First-principles data

Formula	Space group	measured	Functional	Average volume per atom [Å³ per atom]
hexagonal AgBi2Rb5	P6_3/mmc	-	r²SCAN+rVV10	46
orthorhombic K2P2Pd	Cmcm	volume 26.05 Å³/atom (diffraction)	r²SCAN+rVV10	26